Computed values

anisotropic Eliashberg theory in r²SCAN gives Cu3 H1 Mg1 (Pm-3m, cubic) (spin-orbit: if heavy) a superconducting temperature by anisotropic Eliashberg theory in r2SCAN, with any correction for spin-orbit coupling of 49.7 K.
r2SCAN predicts that L10 MnIr (P4/mmm) has a zero point swelling of 0.36 % of volume, a volume at 300 K of 13.68 Å³/atom, a density at 300 K of 15.00 g/cm³, a static bulk modulus of 221 GPa, a bulk modulus at 0 K of 217 GPa and a bulk modulus at 300 K of 211 GPa. Experimentally, it has a volume of 13.53 Å³/atom (diffraction).
r2SCAN predicts that tetragonal potassium copper fluoride (I4/mcm, tetragonal) (remark: without LO-TO splitting) has a top optical phonon of 496 cm⁻¹.
the Boltzmann equation for a metal (r²SCAN, scaled by Ziman's formula, with PBEsol's spin-orbit correction) predicts that Mo3 Ta2 (I4/mmm, tetragonal) (spin-orbit: if heavy) has a phonon-limited resistivity at 77 K by Ziman's formula in r2SCAN, with any correction for spin-orbit coupling of 0.75 μΩ cm.
r²SCAN+rVV10 with HSE06 band edges gives a ZrSe2/Mo0.75W0.25Te2 heterobilayer (remark: unreliable, as it has next to no gap; this method failed a lab check: barrier for holes) a hole barrier from the lower sheet into the upper of 0.844 eV.
r2SCAN predicts that Ni2 Rh7 Ru2 (P-1, triclinic) has a plasma frequency of 4.33 eV, a rms Fermi velocity of 2.88 ×10⁵ m/s, a resistivity times mean free path of 8.40 ×10⁻¹⁶ Ω m², a lowest plasma frequency of 4.00 eV, a highest plasma frequency of 4.64 eV and a resistivity times mean free path along best axis of 7.35 ×10⁻¹⁶ Ω m².
r2SCAN gives the (10-11) surface of Si3TeO9 (P63/m) (remark: may be polar) a surface energy of 1.31 J/m².
TASK predicts that As5 B1 Ga2 In2 (I-4m2, tetragonal) has a computed band gap of 0.53 eV.
PET-OMAD-S (machine-learned potential) gives Lu2Ni2O7 (Fd-3m) a volume of 10.2 Å³ per atom.
r2SCAN gives Ca2LaGeS4Cl3 (Cmc21) an energy above hull of 0.0 meV/atom, a cohesive energy of 4.58 eV/atom and a density of 3.36 g/cm³. Measurements on Ca2LaGeS4Cl3 (hexagonal, P63mc) find a density of 3.363 g/cm³ (calculated from X-ray cell).
r2SCAN predicts that interstitial carbon in amorphous O-Si (33.3 at.% Si, balance O) (site-averaged) (remark: the same calculation in HSE06 failed its lab check; a learned potential made the glass) has a transition level above valence band (+2/+1) of 1.86 eV, a transition level above valence band (+1/0) of 1.78 eV, a transition level above valence band (0/-1) of 5.02 eV, a transition level above valence band (-1/-2) of 6.23 eV and a transition level above valence band (+2/0) of 1.82 eV.
r²SCAN+rVV10 predicts that C3H10HgI3N (P21/c, monoclinic) has a field gradient Vzz (N) of -1.32 ×10²¹ V/m², a field gradient's asymmetry (N) of 0.13, a quadrupole coupling size (N) of 0.652 MHz and a highest NQR line (N) of 0.510 MHz.
r²SCAN+rVV10 with HSE06 band edges predicts that a nitrogen atom occupying a sulfur lattice site in Cs3 Pm1 Pr2 S6 (C2/m, monoclinic) (8j site at (0.23, 0.34, 0.69)) (remark: further charges may be stable) has an emission width at 300 K (electron capture at charge 0) of 0.50 eV.
r²SCAN+SOC gives LiCuInAlTe2S2 (P1) a hole mass (harmonic mean over directions) of 0.469 m_e and an energy of mixing from LiCuInAlTe4 and LiCuInAlS4 in the I-4 structure of 29.17 meV/atom.
r2SCAN gives RuCuAl (Cmmm) a states at the Fermi level per eV per atom of its element (Ru 4d) of 0.84, a states at the Fermi level per eV per atom of its element (Cu 3d) of 0.18 and a states at the Fermi level per eV per atom of its element (Al 3p) of 0.13.
r²SCAN+U+rVV10 predicts that Ni(UO2)2(PO4)2·12H2O (P-1, triclinic) has an elastic constant (C44) of 10.6 GPa, an elastic constant (C55) of 10.9 GPa, an elastic constant (C66) of 13.1 GPa, an elastic constant (C14) of 1.5 GPa, an elastic constant (C15) of -1.0 GPa and an elastic constant (C16) of -4.4 GPa.
r²SCAN+U gives FeInAlF6 (C2) a nearest neighbours (Al–F) of 1.81 Å, a nearest neighbours (Fe–F) of 2.07 Å and a nearest neighbours (In–F) of 2.75 Å.
MACE-MPA-0 (machine-learned potential) gives La2 S1 Sb1 (Imma, orthorhombic) a lowest optical phonon at the zone centre (negative if imaginary) of 50.20 cm⁻¹.
PBEsol gives Cl5 Fr2 Nb1 Se1 (I4mm, tetragonal) (+1.5% strain applied along the [001] axis) a lowest optical phonon at the zone centre (negative if imaginary) of 32.49 cm⁻¹, a mean electronic relative permittivity of 3.589, a long-wavelength refractive index (mean over directions) of 1.894 and a birefringence (extraordinary less ordinary index) of 0.088.
r²SCAN+rVV10 with HSE06 band edges gives ZnAl2S4 (110) grown on cubic GeTe (110) a valence offset (film less substrate) of -2.68 eV and a conduction offset (film less substrate) of 0.46 eV.
the study of adsorption in BEEF-vdW (on RPBE's structures) predicts that a (010)-oriented surface of Al3 La2 Si1 (Pmm2, orthorhombic) (slab: large) has a spread of the adsorption energy of S over BEEF-vdW's ensemble of 0.27 eV.
r²SCAN with HSE06 band edges predicts that a tin atom occupying an indium lattice site in In6 O12 W1 (R-3, rhombohedral) (remark: further charges may be stable) has a transition level above valence band (+1/0) of 3.47 eV and a transition level below conduction band (+1/0) of 0.23 eV.
LDA predicts that a neutral copper vacancy in Cu1 Ni1 Zn1 Zr1 (F-43m, cubic) (periodic cell with 32 atoms) has a density of states within about 0.4 eV of the Fermi level of 0.741 states/eV per atom.
r2SCAN predicts that the (31-2) surface of Th5C4F (C2/m) has a surface energy of 1.14 J/m².